Computed values

CrNa2O4 (space group Cmcm) by HSE06 with independent particles, at long wavelengths => Δn(ω→0) (IPA on HSE06 bands) 0.016, long-wavelength refractive index (HSE06-IPA) 1.86 [experiment: refractive index = 1.765 (powder, at 589 nm, least principal value, grain immersion in white light)]